Calculated properties

crystal & space group & system & functional & remark & result & expt. \\
\hline
Nb₃MoO₈ & No. 8 & - & r²SCAN+U & - & hull distance 108 meV per atom; calculated density 5.01 g cm⁻³ & - \\
Nb₃WMo₄ & No. 123 & - & HSE06 & - & minimum optical phonon frequency ω_min at the Γ point (imaginary modes negative) 59.76 1/cm & - \\
Nb2AsP & Imm2 & - & r2SCAN & - & C11 323 GPa; C12 145 GPa; C13 109 GPa; C22 311 GPa; C23 129 GPa; C33 258 GPa & - \\
MgZrGaAl & No. 47 & - & r2SCAN & - & imaginary dielectric function ε2 (interband only) at 0.5 eV 19; imaginary dielectric function ε2 (interband only) at 0.75 eV 19; imaginary dielectric function ε2 (interband only) at 1 eV 18; imaginary dielectric function ε2 (interband only) at 1.25 eV 16; imaginary dielectric function ε2 (interband only) at 1.5 eV 17; imaginary dielectric function ε2 (interband only) at 2 eV 20 & - \\
beta-UO₃ & - & - & HSE06+D3 & it relaxed far from the starting structure & computed band gap Eg 3.31 eV & band gap = 2.17 eV (experimental value quoted from Idriss) \\
LiPaTcBi & F-43m & - & HSE06 & - & volume 19.0 Å3/atom & - \\
Pb2ZrTiO6 & R3m & Mo on Ti's site & HSE06 & - & (-/2-) level relative to the valence band maximum 3.08 eV; (-/2-) level's depth below the conduction band minimum 0.82 eV & - \\
Ho₂Cu(SO₄)₂(TeO₃)₂ & No. 2 & at 600 K & r2SCAN & - & grain-interior phonon thermal conductivity parallel to a at 100 nm grain size 1.4 W/m-K; single-grain lattice thermal conductivity κl (b axis, 100 nm grain) 0.97 W/m-K; intragranular κ_lat along the c axis (grain size 100 nm) 1.0 W/m-K & - \\
MnNi3TeSe3 & R3m & - & LDA & - & D(E) averaged from about 0.4 eV below to about 0.4 eV above EF 0.683 states/eV per atom & - \\
Pd6AgBi & P4/mmm & - & r2SCAN & - & N(EF) with SOC 0.71 per eV per atom & - \\
C₁₀H₁₈O₄ & No. 14 & - & r²SCAN+rVV10 & - & H–O nearest-neighbor distance 1.02 Å; C–H nearest-neighbor distance 1.09 Å; C–O nearest-neighbor distance 1.23 Å & - \\
Li₄ZrTiO₆ & No. 5 & - & r2SCAN & - & computed Eg^dir 3.92 eV & - \\